Computed values

We ran BEEF-vdW on L12 Ag3In (ε_[111] = -1%, uniaxial) (remark: doubtful: the k-mesh, or the interpolation on it, may be too coarse) and found that its lowest optical-branch frequency at the BZ center (negative for an imaginary mode) is 82.84 cm^-1.
When 4H-germanium ((11-20) in-plane biaxial strain of +3.6%) is calculated with PBEsol, the lowest optical-branch frequency at the BZ center (negative for an imaginary mode) is 47.46 cm^-1.
We ran PBEsol on ordered In0.4Al0.6P (I-4m2) (at p = 3 GPa) and found that its lowest optical-branch frequency at the BZ center (negative for an imaginary mode) is 53.38 cm^-1.
We ran HSE06 on MgY2Rh2 (Immm) (at p = 3 GPa) and found that its lowest optical-branch frequency at the BZ center (negative for an imaginary mode) is 104.4 cm^-1.
When BaMgPt2Zn (I-4m2) is calculated with PET-MAD-S 1.6 (machine-learned potential), the lowest optical-branch frequency at the BZ center (negative for an imaginary mode) is 83.23 cm^-1.
We ran PBEsol on Li2MgSnS4 (P2/m) and found that its lowest optical-branch frequency at the BZ center (negative for an imaginary mode) is 92.39 cm^-1.
We ran PBEsol on brownmillerite Sr2In2O5 (uniaxial [001] strain of +2%, laterally clamped) and found that its lowest optical-branch frequency at the BZ center (negative for an imaginary mode) is 59.40 cm^-1.
When ScPd2 (Fddd) is calculated with PBEsol, the lowest optical-branch frequency at the BZ center (negative for an imaginary mode) is -41.64 cm^-1.
We ran r2SCAN+D3(BJ) on ordered In0.25Ga0.75Se0.875S0.125 (P3m1) ((0001) in-plane biaxial strain of +1%) and found that its lowest optical-branch frequency at the BZ center (negative for an imaginary mode) is 11.69 cm^-1.
We ran r2SCAN on WC-type zirconium monotelluride (uniaxial [11-20] strain of +1.5%, laterally clamped) and found that its lowest optical-branch frequency at the BZ center (negative for an imaginary mode) is 191.9 cm^-1.
We ran PBEsol on copper zinc tin sulfide (I-4) and found that its lowest optical-branch frequency at the BZ center (negative for an imaginary mode) is 76.93 cm^-1, its mean phonon thermal conductivity κph at a temperature of 300 K is 12.42 W/m·K, its lattice thermal conductivity perpendicular to the c axis at 300 K is 12.37 W/m·K, its κL along the c axis at 300 K is 12.51 W/m·K and its direction-averaged lattice contribution to the thermal conductivity at 300 K with every element isotopically pure is 12.67 W/m·K. Experimentally, it has a thermal conductivity of 5.1 W/(m K) (single crystal, 295 K, 3-omega method) and a thermal conductivity of 4.72 W/(m K) (300 K).
We ran PBEsol on Cu2ZnGeTe4 (I-42m) (-4.5% uniaxial strain along [110]) and found that its lowest optical-branch frequency at the BZ center (negative for an imaginary mode) is 49.65 cm^-1.
We ran r2SCAN+D3(BJ) on VMo2TaS8 (Pmm2) ([010], [100] shear strain component = +4.5%) and found that its lowest optical-branch frequency at the BZ center (negative for an imaginary mode) is 22.95 cm^-1.
We ran rev-vdW-DF2 on γ-indium monoselenide (at p = 6 GPa) and found that its lowest optical-branch frequency at the BZ center (negative for an imaginary mode) is 41.69 cm^-1, its mean phonon thermal conductivity κph at a temperature of 300 K is 6.323 W/m·K, its lattice thermal conductivity perpendicular to the c axis at 300 K is 6.864 W/m·K, its κL along the c axis at 300 K is 5.241 W/m·K and its direction-averaged lattice contribution to the thermal conductivity at 300 K with every element isotopically pure is 6.410 W/m·K. In the lab, InSe (R3m) at ambient pressure shows a thermal conductivity of 0.76 W/(m K) (along c, 295 K, time-domain thermoreflectance) and a thermal conductivity of 8.5 W/(m K) (in the basal plane, 295 K, beam-offset time-domain thermoreflectance).
We ran Stillinger-Weber (force field) on CdZnTe2 (P-4m2) and found that its lowest optical-branch frequency at the BZ center (negative for an imaginary mode) is 49.37 cm^-1.
When Cd2InBiO6 (R3) is calculated with vdW-DF-cx, the lowest optical-branch frequency at the BZ center (negative for an imaginary mode) is 96.92 cm^-1.
When ordered Ba0.5Sr0.5CuSF (P4mm) ([110], [001] shear strain component = +3.6%) is calculated with PBEsol, the lowest optical-branch frequency at the BZ center (negative for an imaginary mode) is 65.38 cm^-1, the average electronic part of the relative permittivity is 5.706 and the mean long-wavelength refractive index is 2.389.
When ordered Ta3Te1.5S0.5 (Amm2) is calculated with rVV10, the lowest optical-branch frequency at the BZ center (negative for an imaginary mode) is 51.20 cm^-1.
We ran PBEsol on MgYCuGa (F-43m) and found that its lowest optical-branch frequency at the BZ center (negative for an imaginary mode) is 103.0 cm^-1, its electron-phonon coupling parameter is 0.365 and its electron mean free path at 300 K is 8.895 nm.
We ran PET-OMat-S (machine-learned potential) on Ni2Ag3 (R-3m) (in the Pt2Ag3 lattice) and found that its lowest optical-branch frequency at the BZ center (negative for an imaginary mode) is 33.23 cm^-1.
When Lu2HfO5 (C2/c) (in the Lu2TiO5 lattice) is calculated with PBEsol, the lowest optical-branch frequency at the BZ center (negative for an imaginary mode) is 58.01 cm^-1.
We ran PET-OMat-S+D3(BJ) (machine-learned potential) on Hf2ZrS2Se4 (C2/m) ((001) in-plane biaxial strain of -2%) and found that its lowest optical-branch frequency at the BZ center (negative for an imaginary mode) is 57.56 cm^-1.
When TiNH (F-43m) ([001], [110] shear strain component = +3%) is calculated with HSE06, the lowest optical-branch frequency at the BZ center (negative for an imaginary mode) is 187.3 cm^-1.
We ran PET-MAD-S 1.6+D3(BJ) (machine-learned potential) on HfRuI6 (P-31m) (+1.5% biaxial strain in the (0001) plane) and found that its lowest optical-branch frequency at the BZ center (negative for an imaginary mode) is 13.97 cm^-1.